DFT results

Within PET-OMAD-S (machine-learned potential), yttrium monotelluride (YTe) (space group #187) is found to have a min. optical phonon freq. at Γ (imag. as negative) of 164.4 cm⁻¹, an orientation-averaged linear thermal expansion coefficient α$_L$(300 K) of 10.47 ppm/°C, a CTE perpendicular to c at 300 K of 9.273 ppm/°C, a c-axis coefficient of thermal expansion (CTE) at 300 K of 12.86 ppm/°C, a Grüneisen coefficient at a temperature of 300 K of 1.375 and a molar heat capacity at constant pressure and 300 K of 48.96 J/(mol K).
gamma-molybdenum monocarbide (MoC) was studied in PET-OMAD-S (machine-learned potential), where its min. optical phonon freq. at Γ (imag. as negative) equals 579.9 cm⁻¹, its orientation-averaged linear thermal expansion coefficient α$_L$(300 K) equals 4.545 ppm/°C, its CTE perpendicular to c at 300 K equals 4.321 ppm/°C, its c-axis coefficient of thermal expansion (CTE) at 300 K equals 4.994 ppm/°C, its Grüneisen coefficient at a temperature of 300 K equals 1.506 and its molar heat capacity at constant pressure and 300 K equals 35.72 J/(mol K). Measurements on MoC (hexagonal) find a linear thermal expansion coefficient of 5.76 10⁻⁶/K. Measurements on MoC (phase not stated) find a heat capacity of 30.88 J/(mol K) (298.15 K).
defect chalcopyrite mercury gallium telluride (HgGa2Te4) was studied in PBEsol, where its min. optical phonon freq. at Γ (imag. as negative) equals 42.23 cm⁻¹, its orientation-averaged linear thermal expansion coefficient α$_L$(300 K) equals 9.238 ppm/°C, its Grüneisen coefficient at a temperature of 300 K equals 0.666, its molar heat capacity at constant pressure and 300 K equals 170.10 J/(mol K) and its S_298.15 equals 317.73 J/(mol K).
wurtzite BP (space group P63mc) was studied in PBEsol, where its min. optical phonon freq. at Γ (imag. as negative) equals 209.6 cm⁻¹, its orientation-averaged linear thermal expansion coefficient α$_L$(300 K) equals 2.791 ppm/°C, its CTE perpendicular to c at 300 K equals 2.715 ppm/°C, its c-axis coefficient of thermal expansion (CTE) at 300 K equals 2.944 ppm/°C, its Grüneisen coefficient at a temperature of 300 K equals 0.674 and its molar heat capacity at constant pressure and 300 K equals 29.40 J/(mol K). As measured, BP (cubic, F-43m) has a heat capacity of 29.6 J/(mol K). As measured, BP (zinc blende, F-43m) has a linear thermal expansion coefficient of 3.2 10⁻⁶/K (300 K, single-crystal XRD plus neutron powder diffraction). As measured, BP (zincblende, F-43m) has a linear thermal expansion coefficient of 3.65 10⁻⁶/K.
Within PET-OMAD-S (machine-learned potential), Heusler YAu2In (space group Fm-3m) is found to have a min. optical phonon freq. at Γ (imag. as negative) of 69.06 cm⁻¹, an orientation-averaged linear thermal expansion coefficient α$_L$(300 K) of 16.99 ppm/°C, a Grüneisen coefficient at a temperature of 300 K of 2.555, a molar heat capacity at constant pressure and 300 K of 101.64 J/(mol K) and a S_298.15 of 196.64 J/(mol K).
Within PBEsol, half-Heusler magnesium silver antimonide (MgAgSb) is found to have a min. optical phonon freq. at Γ (imag. as negative) of 137.7 cm⁻¹, an orientation-averaged linear thermal expansion coefficient α$_L$(300 K) of 16.16 ppm/°C, a Grüneisen coefficient at a temperature of 300 K of 1.844, a molar heat capacity at constant pressure and 300 K of 74.28 J/(mol K) and a S_298.15 of 118.89 J/(mol K). When it is measured, the linear thermal expansion coefficient is 21 10⁻⁶/K (300 to 693 K, high-temperature powder X-ray diffraction).
Within PBEsol, copper aluminium ditelluride (CuAlTe2) (space group #122) is found to have a min. optical phonon freq. at Γ (imag. as negative) of 55.87 cm⁻¹, an orientation-averaged linear thermal expansion coefficient α$_L$(300 K) of 6.704 ppm/°C, a Grüneisen coefficient at a temperature of 300 K of 0.810, a molar heat capacity at constant pressure and 300 K of 94.20 J/(mol K) and a S_298.15 of 150.48 J/(mol K). Experimentally, it has a linear thermal expansion coefficient of 9.13 10⁻⁶/K (chalcopyrite, powder, 298 K, average over directions, (2a+c)/3, X-ray diffraction).
alpha-calcium difluoride (CaF2) (at 8 GPa) was studied in PET-OMAD-S (machine-learned potential), where its min. optical phonon freq. at Γ (imag. as negative) equals 303.9 cm⁻¹, its orientation-averaged linear thermal expansion coefficient α$_L$(300 K) equals 11.58 ppm/°C, its Grüneisen coefficient at a temperature of 300 K equals 1.429, its molar heat capacity at constant pressure and 300 K equals 64.38 J/(mol K) and its S_298.15 equals 61.17 J/(mol K). Measurements on CaF2 (Fm-3m) at ambient pressure find a linear thermal expansion coefficient of 19 10⁻⁶/K (293 K), a Grüneisen parameter of 1.83 (298 K) and a heat capacity of 68.7 J/(mol K) (300 K). Measurements on CaF2 (fluorite, Fm-3m) at ambient pressure find a standard entropy of 68.87 J/(mol K) (298 K).
YScInN$_3$ (space group #156) was studied in PBEsol, where its min. optical phonon freq. at Γ (imag. as negative) equals 104.1 cm⁻¹, its orientation-averaged linear thermal expansion coefficient α$_L$(300 K) equals 9.275 ppm/°C, its CTE perpendicular to c at 300 K equals 8.955 ppm/°C, its c-axis coefficient of thermal expansion (CTE) at 300 K equals 9.915 ppm/°C, its Grüneisen coefficient at a temperature of 300 K equals 1.923 and its molar heat capacity at constant pressure and 300 K equals 124.08 J/(mol K).
Within PET-OMAD-S (machine-learned potential), palladium monosulfide (PdS) (space group #131) is found to have a min. optical phonon freq. at Γ (imag. as negative) of 120.4 cm⁻¹, an orientation-averaged linear thermal expansion coefficient α$_L$(300 K) of 8.755 ppm/°C, a CTE perpendicular to c at 300 K of 15.39 ppm/°C, a c-axis coefficient of thermal expansion (CTE) at 300 K of -4.513 ppm/°C, a Grüneisen coefficient at a temperature of 300 K of 1.202 and a molar heat capacity at constant pressure and 300 K of 44.36 J/(mol K). In experiments on PdS (P42/m), the heat capacity is 43.64 J/(mol K) (298.15 K, adiabatic).
MgLi$_2$In (space group #225) was studied in PET-OMAD-S (machine-learned potential), where its min. optical phonon freq. at Γ (imag. as negative) equals 144.5 cm⁻¹, its orientation-averaged linear thermal expansion coefficient α$_L$(300 K) equals 30.59 ppm/°C, its Grüneisen coefficient at a temperature of 300 K equals 1.448, its molar heat capacity at constant pressure and 300 K equals 92.80 J/(mol K) and its S_298.15 equals 119.56 J/(mol K).
calcium carbodiimide (CaCN2) (space group #166) was studied in PET-OMAD-S (machine-learned potential), where its min. optical phonon freq. at Γ (imag. as negative) equals 245.7 cm⁻¹, its orientation-averaged linear thermal expansion coefficient α$_L$(300 K) equals 8.767 ppm/°C, its CTE perpendicular to c at 300 K equals 9.555 ppm/°C, its c-axis coefficient of thermal expansion (CTE) at 300 K equals 7.190 ppm/°C, its Grüneisen coefficient at a temperature of 300 K equals 0.868 and its molar heat capacity at constant pressure and 300 K equals 69.36 J/(mol K). In the lab, it shows a heat capacity of 83.2 J/(mol K) (F5_1, 298 K).
InBNSb (space group R3m) was studied in PET-OMAD-S (machine-learned potential), where its min. optical phonon freq. at Γ (imag. as negative) equals 82.21 cm⁻¹, its orientation-averaged linear thermal expansion coefficient α$_L$(300 K) equals 7.965 ppm/°C, its CTE perpendicular to c at 300 K equals 7.830 ppm/°C, its c-axis coefficient of thermal expansion (CTE) at 300 K equals 8.234 ppm/°C, its Grüneisen coefficient at a temperature of 300 K equals 1.206 and its molar heat capacity at constant pressure and 300 K equals 78.24 J/(mol K).
Within PBEsol, 3R-copper scandium oxide (CuScO2) is found to have a min. optical phonon freq. at Γ (imag. as negative) of 133.8 cm⁻¹, an orientation-averaged linear thermal expansion coefficient α$_L$(300 K) of 3.002 ppm/°C, a CTE perpendicular to c at 300 K of 5.581 ppm/°C, a Grüneisen coefficient at a temperature of 300 K of 0.494, a molar heat capacity at constant pressure and 300 K of 78.60 J/(mol K) and a S_298.15 of 88.00 J/(mol K).
auricupride (AuCu$_3$) was studied in PBEsol, where its min. optical phonon freq. at Γ (imag. as negative) equals 125.6 cm⁻¹, its orientation-averaged linear thermal expansion coefficient α$_L$(300 K) equals 13.53 ppm/°C, its Grüneisen coefficient at a temperature of 300 K equals 2.279, its molar heat capacity at constant pressure and 300 K equals 98.48 J/(mol K) and its S_298.15 equals 141.92 J/(mol K). Experimentally, it has a linear thermal expansion coefficient of 15.9 10⁻⁶/K (Cu3Au I, ordered, 293 K), a heat capacity of 24.5 J/(mol K) for Cu0.75Au0.25 (298.15 K, isothermal calorimetry) and a standard entropy of 37.15 J/(mol K) for Cu0.75Au0.25 (S(298.15 K) - S(0) from isothermal calorimetry).
Within PBEsol, PtHg2 (space group P4/mmm) is found to have a min. optical phonon freq. at Γ (imag. as negative) of 51.69 cm⁻¹, an orientation-averaged linear thermal expansion coefficient α$_L$(300 K) of 9.925 ppm/°C, a CTE perpendicular to c at 300 K of 12.83 ppm/°C, a c-axis coefficient of thermal expansion (CTE) at 300 K of 4.119 ppm/°C, a Grüneisen coefficient at a temperature of 300 K of 1.633 and a molar heat capacity at constant pressure and 300 K of 75.21 J/(mol K).
chalcopyrite GaAlAs2 (space group I-42d) was studied in PBEsol, where its min. optical phonon freq. at Γ (imag. as negative) equals 80.81 cm⁻¹, its orientation-averaged linear thermal expansion coefficient α$_L$(300 K) equals 4.521 ppm/°C, its Grüneisen coefficient at a temperature of 300 K equals 0.582, its molar heat capacity at constant pressure and 300 K equals 90.88 J/(mol K) and its S_298.15 equals 122.40 J/(mol K).
tetragonal calcium disilicide (CaSi2) was studied in PBEsol, where its min. optical phonon freq. at Γ (imag. as negative) equals 115.2 cm⁻¹, its orientation-averaged linear thermal expansion coefficient α$_L$(300 K) equals 12.49 ppm/°C, its Grüneisen coefficient at a temperature of 300 K equals 1.258, its molar heat capacity at constant pressure and 300 K equals 68.13 J/(mol K) and its S_298.15 equals 81.00 J/(mol K).
Within PBEsol, B$_2$NP (space group #156) is found to have a min. optical phonon freq. at Γ (imag. as negative) of 265.8 cm⁻¹, an orientation-averaged linear thermal expansion coefficient α$_L$(300 K) of 4.215 ppm/°C, a CTE perpendicular to c at 300 K of 5.645 ppm/°C, a Grüneisen coefficient at a temperature of 300 K of 1.114, a molar heat capacity at constant pressure and 300 K of 53.00 J/(mol K) and a S_298.15 of 32.564 J/(mol K).
Within PBEsol, LaIrSi$_3$ (space group #107) is found to have a min. optical phonon freq. at Γ (imag. as negative) of 115.2 cm⁻¹, an orientation-averaged linear thermal expansion coefficient α$_L$(300 K) of 7.926 ppm/°C, a Grüneisen coefficient at a temperature of 300 K of 1.514, a molar heat capacity at constant pressure and 300 K of 114.05 J/(mol K) and a S_298.15 of 142.90 J/(mol K). As measured, it has a heat capacity of 106 J/(mol K) (BaNiSn3-type tetragonal, ceramic, 300 K, relaxation calorimetry).
Within PBEsol, zinc tin antimonide (ZnSnSb2) (space group #122) is found to have a min. optical phonon freq. at Γ (imag. as negative) of 42.75 cm⁻¹, an orientation-averaged linear thermal expansion coefficient α$_L$(300 K) of 5.715 ppm/°C, a Grüneisen coefficient at a temperature of 300 K of 0.631, a molar heat capacity at constant pressure and 300 K of 96.48 J/(mol K) and a S_298.15 of 168.64 J/(mol K).
NaInS$_2$ (space group #166) was studied in PBEsol, where its min. optical phonon freq. at Γ (imag. as negative) equals 125.2 cm⁻¹, its orientation-averaged linear thermal expansion coefficient α$_L$(300 K) equals 17.98 ppm/°C, its CTE perpendicular to c at 300 K equals 14.58 ppm/°C, its c-axis coefficient of thermal expansion (CTE) at 300 K equals 24.77 ppm/°C, its Grüneisen coefficient at a temperature of 300 K equals 1.447 and its molar heat capacity at constant pressure and 300 K equals 95.56 J/(mol K).
Within PET-OMAD-S (machine-learned potential), marcasite-type ruthenium diarsenide (RuAs2) (space group #58) is found to have a min. optical phonon freq. at Γ (imag. as negative) of 121.7 cm⁻¹, an orientation-averaged linear thermal expansion coefficient α$_L$(300 K) of 8.183 ppm/°C, a Grüneisen coefficient at a temperature of 300 K of 1.556, a molar heat capacity at constant pressure and 300 K of 69.72 J/(mol K) and a S_298.15 of 84.51 J/(mol K).
Al$_2$PAs (space group #115) was studied in PET-OMAD-S (machine-learned potential), where its min. optical phonon freq. at Γ (imag. as negative) equals 108.4 cm⁻¹, its orientation-averaged linear thermal expansion coefficient α$_L$(300 K) equals 3.626 ppm/°C, its Grüneisen coefficient at a temperature of 300 K equals 0.500, its molar heat capacity at constant pressure and 300 K equals 86.04 J/(mol K) and its S_298.15 equals 100.12 J/(mol K).
Within PET-OMAD-S (machine-learned potential), AuCuAl$_2$ (space group #10) is found to have a min. optical phonon freq. at Γ (imag. as negative) of 91.18 cm⁻¹, an orientation-averaged linear thermal expansion coefficient α$_L$(300 K) of 21.95 ppm/°C, a Grüneisen coefficient at a temperature of 300 K of 2.984, a molar heat capacity at constant pressure and 300 K of 98.48 J/(mol K) and a S_298.15 of 135.52 J/(mol K).
Within PBEsol, D022 titanium trialuminide (TiAl3) (space group #139) is found to have a min. optical phonon freq. at Γ (imag. as negative) of 202.5 cm⁻¹, an orientation-averaged linear thermal expansion coefficient α$_L$(300 K) of 10.67 ppm/°C, a CTE perpendicular to c at 300 K of 10.76 ppm/°C, a c-axis coefficient of thermal expansion (CTE) at 300 K of 10.49 ppm/°C, a Grüneisen coefficient at a temperature of 300 K of 1.509 and a molar heat capacity at constant pressure and 300 K of 89.92 J/(mol K). When it is measured, the linear thermal expansion coefficient is 10.65 10⁻⁶/K (293 to 1143 K), the linear thermal expansion coefficient is 13.5 10⁻⁶/K and the heat capacity is 90.48 J/(mol K) (powder, 298.15 K, adiabatic calorimetry).
Within PBEsol, NiAs-type PtSn (space group #194) (at 2 GPa) is found to have a min. optical phonon freq. at Γ (imag. as negative) of 80.22 cm⁻¹, an orientation-averaged linear thermal expansion coefficient α$_L$(300 K) of 8.577 ppm/°C, a CTE perpendicular to c at 300 K of 9.336 ppm/°C, a c-axis coefficient of thermal expansion (CTE) at 300 K of 7.061 ppm/°C, a Grüneisen coefficient at a temperature of 300 K of 1.963 and a molar heat capacity at constant pressure and 300 K of 49.56 J/(mol K). Experimentally, PtSn (P63/mmc) at ambient pressure has a heat capacity of 50.2 J/(mol K) (298.15 K).
Within PET-OMAD-S (machine-learned potential), GaAlPSb (space group #156) is found to have a min. optical phonon freq. at Γ (imag. as negative) of 62.73 cm⁻¹, an orientation-averaged linear thermal expansion coefficient α$_L$(300 K) of 4.702 ppm/°C, a CTE perpendicular to c at 300 K of 10.33 ppm/°C, a c-axis coefficient of thermal expansion (CTE) at 300 K of -6.562 ppm/°C, a Grüneisen coefficient at a temperature of 300 K of 0.576 and a molar heat capacity at constant pressure and 300 K of 90.40 J/(mol K).
TlYS$_2$ (space group #166) was studied in PBEsol, where its min. optical phonon freq. at Γ (imag. as negative) equals 51.20 cm⁻¹, its orientation-averaged linear thermal expansion coefficient α$_L$(300 K) equals 16.98 ppm/°C, its CTE perpendicular to c at 300 K equals 12.54 ppm/°C, its c-axis coefficient of thermal expansion (CTE) at 300 K equals 25.86 ppm/°C, its Grüneisen coefficient at a temperature of 300 K equals 1.675 and its molar heat capacity at constant pressure and 300 K equals 96.80 J/(mol K).
Within PBEsol, antifluorite dimagnesium germanide (Mg2Ge) (space group #225) is found to have a min. optical phonon freq. at Γ (imag. as negative) of 215.7 cm⁻¹, an orientation-averaged linear thermal expansion coefficient α$_L$(300 K) of 15.49 ppm/°C, a Grüneisen coefficient at a temperature of 300 K of 1.369, a molar heat capacity at constant pressure and 300 K of 70.71 J/(mol K) and a S_298.15 of 89.10 J/(mol K). Experiment gives it a linear thermal expansion coefficient of 15 10⁻⁶/K (300 K), a Grüneisen parameter of 1.38 (high-temperature value, thermal expansion), a heat capacity of 16.62 cal/(mol K) (298 K) and a standard entropy of 86.7 J/(mol K) (298 K).
hcp scandium (Sc) (space group #194) was studied in PET-OMAD-S (machine-learned potential), where its min. optical phonon freq. at Γ (imag. as negative) equals 135.3 cm⁻¹, its orientation-averaged linear thermal expansion coefficient α$_L$(300 K) equals 8.442 ppm/°C, its Grüneisen coefficient at a temperature of 300 K equals 0.731, its molar heat capacity at constant pressure and 300 K equals 23.98 J/(mol K) and its S_298.15 equals 34.72 J/(mol K). Experimentally, it has a linear thermal expansion coefficient of 10.2 10⁻⁶/K (polycrystal, 295 K, CRC Handbook value), a Grüneisen parameter of 1.17, a heat capacity of 6.1 cal/(mol K) (α, 298 K) and a standard entropy of 34.64 J/(mol K) (hexagonal, 298.15 K).
Zr$_4$CN$_3$ (space group #221) was studied in PBEsol, where its min. optical phonon freq. at Γ (imag. as negative) equals 209.7 cm⁻¹, its orientation-averaged linear thermal expansion coefficient α$_L$(300 K) equals 5.963 ppm/°C, its Grüneisen coefficient at a temperature of 300 K equals 1.738, its molar heat capacity at constant pressure and 300 K equals 157.60 J/(mol K) and its S_298.15 equals 142.88 J/(mol K).